tetragonal InTlSe$_2$ [I4/mcm] by revTPSS → aggregate shear modulus 16.1 GPa, isotropic modulus of elasticity E 40.5 GPa, polycrystalline Poisson's ratio ν 0.258, stiffness matrix element C11 44.9 GPa, stiffness matrix element C12 14.8 GPa, stiffness matrix element C13 15.3 GPa; vs expt.: C11 = 42.11 GPa (single crystal, ultrasonic pulse-echo overlap), C12 = 12.59 GPa (single crystal, ultrasonic pulse-echo overlap), C13 = 8.93 GPa (single crystal, ultrasonic pulse-echo overlap)
Ru$_3$Ba$_4$O$_{10}$ [Cmce] by BLYP → aggregate shear modulus 34.1 GPa, isotropic modulus of elasticity E 90.7 GPa, polycrystalline Poisson's ratio ν 0.330, stiffness matrix element C11 149 GPa, stiffness matrix element C12 68.2 GPa, stiffness matrix element C13 54.7 GPa
cubic TiSrO$_3$ [Pm$\bar{3}$m] by HSEsol → aggregate shear modulus 131 GPa, isotropic modulus of elasticity E 325 GPa, polycrystalline Poisson's ratio ν 0.237, stiffness matrix element C11 384 GPa, stiffness matrix element C12 117 GPa, stiffness matrix element C13 117 GPa; vs expt.: shear modulus = 117 GPa (perovskite, isotropic aggregate value), Young's modulus = 267 GPa, Poisson's ratio = 0.24, C11 = 318.1 GPa (single crystal, 293 K, ultrasonic), C12 = 102.5 GPa (single crystal, 293 K, ultrasonic)
Bi$_2$Ge$_3$O$_9$ [P6$_3$/m] by revPBE → aggregate shear modulus 23.4 GPa, isotropic modulus of elasticity E 53.1 GPa, polycrystalline Poisson's ratio ν 0.136, stiffness matrix element C11 67.5 GPa, stiffness matrix element C12 1.3 GPa, stiffness matrix element C13 9.5 GPa